Computed values

## ZnY4 in C2/m, No. 12
DFT-r2SCAN results
zinc electric field gradient (Vzz): 0.61 ×10²¹ V/m²
(Vxx − Vyy)/Vzz at the Zn site: 0.07
abs(CQ) for Zn: 1.79 MHz
highest Zn NQR frequency: 0.535 MHz

## Np3Rb4SbTe8 in R-3m, No. 166
r2SCAN+rVV10 results
mean Bader charge on rubidium atoms: 0.78 e
mean Bader charge on neptunium atoms: 1.68 e
mean Bader charge on antimony atoms: 0.75 e
mean Bader charge on tellurium atoms: -1.11 e

## Sn8Mg in I4/mmm, No. 139
DFT-r2SCAN results
cell volume per atom: 26 Å^3/atom

## Fe2SrI8 in C2/m, No. 12
r2SCAN+U+rVV10 results
largest on-site spin moment (sphere-integrated): 3.81 μ_B

## CdCa2TeO6 in Fm-3m, No. 225
mBEEF results
calculated energy gap: 2.3 eV
expt.: CdCa2TeO6 (P21/c): band gap = 3.9 eV (powder, diffuse reflectance)

## CdPb2S3 in Immm, +1.6% biaxial strain in the (001) plane
DFT-PBEsol results
lowest Γ-point phonon frequency excluding acoustic modes (imaginary reported as negative): -60.02 cm^-1

## SnIrTiLi in F-43m, No. 216, constrained to the LiHfIrSn lattice
PET-OMat-S (machine-learned potential) results
polycrystalline P-wave velocity: 4.385 km/s
speed of sound (shear waves, polycrystal): 2.361 km/s
elastic Debye temperature θD: 306.2 K

## Mn2La2O3Se2 in I4/mmm, No. 139
DFT-r2SCAN results
mean La on-site force constant: 176 N/m
mean Mn on-site force constant: 96 N/m
mean O on-site force constant: 132 N/m
mean Se on-site force constant: 79 N/m

## H6O2ZrF6 in C2/c, No. 15
DFT-HSE06 results
calculated direct band gap: 8.68 eV
calculated Eg^SOC: 8.68 eV

## spinel Ni2GeO4, pressure: 2.5 GPa
DFT-r2SCAN results
net magnetic moment μ: 0.6 Bohr magnetons per atom

## As2Se2S in C2/m, No. 12
HSE06 + spin-orbit coupling results
number density of carriers of each sign without doping at 600 K: 1.8e+15 cm⁻³
number density of carriers of each sign without doping at 900 K: 1.3e+17 cm⁻³

## RuPt6Zn in P4/mmm
DFT-r2SCAN results
smallest platinum–platinum separation d_min: 2.76 Å
Pt–Zn nearest-neighbor distance: 2.76 Å
Ru–Pt nearest-neighbor distance: 2.77 Å